Calculated properties

monoclinic Ce8C4O3 (C2/m, No. 12) by r2SCAN meta-GGA -> ωp 2.71 eV, root-mean-square Fermi velocity 2.30 ×10⁵ m/s, bulk resistivity × electron mean free path 21.5 ×10⁻¹⁶ Ω m², minimum plasma frequency 2.68 eV, maximum plasma frequency 2.75 eV, ρλ product along the best axis 21.0 ×10⁻¹⁶ Ω m²
cubic Zr6PdZn (Pm-3, No. 200) by r2SCAN meta-GGA -> bare conduction-electron plasma energy Ep 3.83 eV, position of the lowest plasmon resonance 15.56 eV, quasi-static Q_LSPR (−ε1/ε2) at 633 nm 0.60, solar-weighted absorptance of an optically thick sample 33 %, light transmittance τv of a 10 nm layer 20 %, average interband contribution to Im(ε) in the 800–2500 nm range 49
monoclinic BaCO3 (barium carbonate) (C2/c, No. 15) by r2SCAN meta-GGA -> single-axis rms displacement u_rms (Ba, 298 K) 0.105 Å, single-axis rms displacement u_rms (C, 298 K) 0.110 Å, single-axis rms displacement u_rms (O, 298 K) 0.143 Å
HfZrO4 (Pc), F on O's site next to Sc on Hf's site, an ordered alloy by HSE06 hybrid DFT (remark: shallow levels aren't counted) -> highest stable charge state 1 e, lower limit of the stable charge-state range -2 e
tetragonal PbTa2O6 (lead metatantalate) (P4/mmm, No. 123) by r2SCAN meta-GGA -> lowest optical phonon frequency at Γ (imaginary shown as negative) -57.14 1/cm
tetragonal LaHO (lanthanum oxyhydride) (P4/nmm, No. 129) by r²SCAN shifted to the HSE06 gap -> ordinary-ray index of refraction at a wavelength of 589 nm 2.12, refractive index along the c axis at 589 nm 2.10
monoclinic Cr5Se8 (C2/m, No. 12) by r2SCAN meta-GGA -> ωp 1.71 eV, root-mean-square Fermi velocity 2.86 ×10⁵ m/s, bulk resistivity × electron mean free path 51.8 ×10⁻¹⁶ Ω m², minimum plasma frequency 1.62 eV, maximum plasma frequency 1.77 eV, ρλ product along the best axis 48.1 ×10⁻¹⁶ Ω m²
sinoite (disilicon dinitride oxide), (100) facet by r²SCAN+rVV10 -> surface formation energy 2.9 J m⁻²
D022 TaPd3 (I4/mmm, No. 139) by PBE0 -> enthalpy of formation -0.6 eV per atom; vs lab value: formation enthalpy -144.4 kJ/mol, or -0.3742 eV/atom (direct synthesis calorimetry at 1473 K)
SrZn2O3 (Immm) by a thermal average over PBEsol's bands (fitted to HSE06's) -> conduction-band conductivity mass m*σ based on HSE06 band energies 0.318 m₀, hole transport effective mass m*σ from HSE06 bands 1.127 m₀
tetragonal Pr5GeSi2 (110) surface (I4/mcm, No. 140), top layer a half layer of Pr, then Pr2Ge2 by r2SCAN meta-GGA -> work function φ 2.9 eV
tetragonal Ba4PbS5 (I4, No. 79) by r²SCAN+rVV10 -> S 3p-band center vs. VBM (occupied states) -1.07 eV
Zr3Si5C8 (P3m1) by r2SCAN meta-GGA -> volume 13 Å3/atom
trigonal SrPdTeO6 (P312, No. 149), for T = 600 K by r2SCAN meta-GGA -> percentage ratio of third-order to harmonic forces under classical thermal sampling 19, Γ_4ph as a percentage of Γ_total for heat-carrying phonons 10, coherences' conductivity κC as a percentage of total lattice thermal conductivity 6
interface between Dy and Ga2AsP (001) by r²SCAN with HSE06 band edges (remark: this method failed a lab check: a barrier's change between two contacts on one III–V crystal; this method failed a lab check: a barrier's change between two nitrides or other such compounds on Si or Ge; 4f levels left out) -> Ec − EF at the interface 0.81 eV, EF − Ev at the interface 1.00 eV
hexagonal Ba4O3 (P6_3/mmc, No. 194) by r²SCAN+rVV10 -> volume 25 Å3/atom